Simulation summary

Compound & Space group & Case & Method & Remark & Result & observed \\
\hline
interface of AlAsSb (Sb fraction 0.375) with InAlAs (In fraction 0.25) on In0.25Al0.75As(001) & - & - & HSE06+SOC & - & band offset CBM(In0.25Al0.75As) − CBM(AlAs0.625Sb0.375) 0.053 eV; band offset VBM(AlAs0.625Sb0.375) − VBM(In0.25Al0.75As) 0.412 eV; theoretical energy gap of AlAs0.625Sb0.375 1.464 eV; theoretical energy gap of In0.25Al0.75As 1.929 eV & - \\
BaGd2Se3 & P-3m1, trigonal & - & r2SCAN & not the ground state & total magnetic moment per atom 2.37 μ_B/atom & - \\
SrSnSe2F & P4/nmm & - & r2SCAN & - & bulk modulus 40 GPa & - \\
MgNi5Zn4 & P4/mmm, tetragonal & - & r2SCAN & - & L* (CIELAB colour) 80; redness (a*) -2; color parameter b* 15; C*ab 15 & - \\
Sc11Ga20CrO48 & P1, triclinic & - & r2SCAN & - & bulk modulus 157 GPa & - \\
cubic ZnGa2O4(100)/orthorhombic Pb2OClF(010) stack & - & - & r²SCAN+rVV10 & - & separation work 0.98 J/m²; shortest nearest-neighbor distance across the interface 2.36 angstrom; interfacial dipole -0.41 eV & - \\
Ba2MnV2O8(OH) & P21/m, monoclinic & - & r²SCAN+U & - & elastic constant C11 131 GPa; elastic constant C12 58.2 GPa; elastic constant C13 44.4 GPa; elastic constant C22 111 GPa; elastic constant C23 60.9 GPa; elastic constant C33 163 GPa & - \\
cubic perovskite barium metaplumbate & - & - & PBEsol & - & volume per atom 15.7 Å³/atom & BaPbO3 (C2/m): volume 15.47 Å³/atom (diffraction) \\
CaRu2P2 & I4/mmm, tetragonal & - & HSE06+SOC & - & intrinsic σ/τ at 300 K 430 ×10¹⁸ per Ω m s; intrinsic σ/τ at 600 K 430 ×10¹⁸ per Ω m s; intrinsic σ/τ at 900 K 430 ×10¹⁸ per Ω m s & - \\
Pd4AgZn3 & Pmmm, orthorhombic & - & r2SCAN & - & elastic constant C11 165 GPa; elastic constant C12 141 GPa; elastic constant C13 146 GPa; elastic constant C22 221 GPa; elastic constant C23 98.5 GPa; elastic constant C33 222 GPa & - \\
InAlS3 & C2/m, monoclinic & sheet, 2 layers thick & r²SCAN+D3(BJ)-ATM & - & cleavage energy 0.24 J/m² & - \\
Ca2Au2Bi & Cmmm, orthorhombic & - & r²SCAN+rVV10 & - & interband ε2 at 3 eV 11; interband ε2 at 5 eV 5.2 & - \\
La3Co4 & Immm, orthorhombic & - & r2SCAN & - & 5d-projected electron count per La site in the occupied bands 2.3; occupied La 5d band centre relative to EF -1.93 eV; 4f-projected electron count per La site in the occupied bands 0.2; occupied La 4f band centre relative to EF -1.45 eV; 3d-projected electron count per Co site in the occupied bands 7.8; occupied Co 3d band centre relative to EF -2.23 eV & - \\
LiCaAlF6 & P-31c & - & r2SCAN & - & wavenumber of the most intense infrared band 580 1/cm; IR intensity of the most intense mode 688 km/mol; total infrared intensity 2819 km/mol; ωLO,max 716 1/cm & - \\
Mg4HfNb3N8 & R-3m, rhombohedral & - & r2SCAN & - & theoretical band gap Eg 0.00 eV & - \\
C8H10BLiO10 & P-1 & - & r²SCAN+rVV10 & - & elastic constant C45 1.6 GPa; elastic constant C46 1.3 GPa; elastic constant C56 0.7 GPa & - \\